{"formula": "diamond (carbon)", "case": "at 12 GPa", "xc": "HSE06@PBE", "theoretical band gap [eV]": 5.4, "experiment": "C (diamond, Fd-3m) at ambient pressure: band gap = 5.4 eV (300 K)"}
{"formula": "RbTlO2", "sg": "R-3m, #166", "xc": "hybrid DFT (HSE06)", "theoretical band gap [eV]": 2.0}
{"formula": "Mo2In7C", "sg": "P-3m1, #164", "xc": "DFT (r2SCAN)", "theoretical band gap [eV]": 0.0}
{"formula": "ZnSe (zinc(II) selenide)", "sg": "P63/mmc, #194", "xc": "r²SCAN+D3(BJ)", "theoretical band gap [eV]": 0.0, "experiment": "ZnSe (zincblende, F-43m): band gap = 2.67 eV"}
{"formula": "wurtzite germanium carbide", "case": "at 4.5 GPa", "xc": "GW (G0W0 from PBEsol)", "theoretical band gap [eV]": 3.2}
{"formula": "Zn2GaCr3Se8", "sg": "R-3m, #166", "xc": "DFT (r2SCAN)", "theoretical band gap [eV]": 0.9}
{"formula": "CsCl-type LuIr", "xc": "DFT (LDA)", "theoretical band gap [eV]": 0.0}
{"formula": "UNBr (uranium nitride bromide)", "sg": "P4/nmm, #129", "xc": "HSE06+D3", "theoretical band gap [eV]": 1.0}
{"formula": "pyrite-type OsS2", "sg": "Pa-3", "xc": "DFT (PBE)", "theoretical band gap [eV]": 0.0, "experiment": "optical gap = 2.0 eV (298 K)"}
{"formula": "SnSi2O6", "sg": "C2", "xc": "HSE06@PBE", "theoretical band gap [eV]": 5.2}
{"formula": "CuPt-ordered Ga2PAs", "sg": "R3m", "case": "on the lattice of Al2PAs", "xc": "DFT (PBEsol)", "theoretical band gap [eV]": 0.7, "experiment": "unstrained Ga2PAs (alloy, F-43m): band gap = 2.0 eV (300 K)"}
{"formula": "Na4LiF5", "sg": "C2/m, #12", "xc": "DD-r²SCANH", "theoretical band gap [eV]": 13.4}
{"formula": "WSCl4 (tungsten thiotetrachloride)", "sg": "P-1, #2", "xc": "hybrid DFT (HSE06)", "theoretical band gap [eV]": 2.8}
{"formula": "DyCuS2", "sg": "R-3m", "xc": "rev-vdW-DF2", "remark": "4f levels left out", "theoretical band gap [eV]": 1.2}
{"formula": "α-ThSi2-type LaSi2", "sg": "I41/amd", "xc": "DFT (PBEsol)", "theoretical band gap [eV]": 0.0, "experiment": "band gap = 0 eV (a metal, no gap)"}
{"formula": "CaMgSi (calcium magnesium silicide)", "sg": "P-62m, #189", "xc": "DFT (r2SCAN)", "theoretical band gap [eV]": 0.1, "experiment": "CaMgSi (Pnma): band gap = 0.26 eV (photoemission)"}
{"formula": "permingeatite (Cu3SbSe4)", "xc": "hybrid DFT (HSE06)", "theoretical band gap [eV]": 0.3, "experiment": "band gap = 0.31 eV (298 K)"}
{"formula": "MgGeN2", "sg": "R3m", "case": "+1.2% biaxial strain in the (0001) plane", "xc": "HSE06@PBE", "theoretical band gap [eV]": 1.3, "experiment": "MgGeN2 (Pna21): band gap = 4.28 eV (film, optical transmittance)"}
{"formula": "LuAlSi", "sg": "Cmcm, #63", "xc": "DFT (PBE)", "theoretical band gap [eV]": 0.0}
{"formula": "rocksalt zinc(II) oxide", "sg": "Fm-3m, #225", "case": "+1% uniaxial strain along [110]", "xc": "GW (G0W0 from PBE)", "theoretical band gap [eV]": 2.2, "experiment": "unstrained ZnO (hexagonal, P63mc): band gap = 3.3 eV"}
{"formula": "Li2PtH4", "sg": "P4/mmm, #123", "xc": "DFT (PBEsol)", "theoretical band gap [eV]": 0.0}
{"formula": "SrCaZnBiAs", "sg": "Pnma, #62", "xc": "hybrid DFT (HSE06)", "theoretical band gap [eV]": 0.0}
{"formula": "YSnSbO6", "sg": "P42nm, #102", "xc": "hybrid DFT (HSE06)", "theoretical band gap [eV]": 3.5}
{"formula": "Sr5Cu2F12", "sg": "I4/mmm, #139", "xc": "DD-r²SCANH with spin-orbit coupling", "theoretical band gap [eV]": 5.8}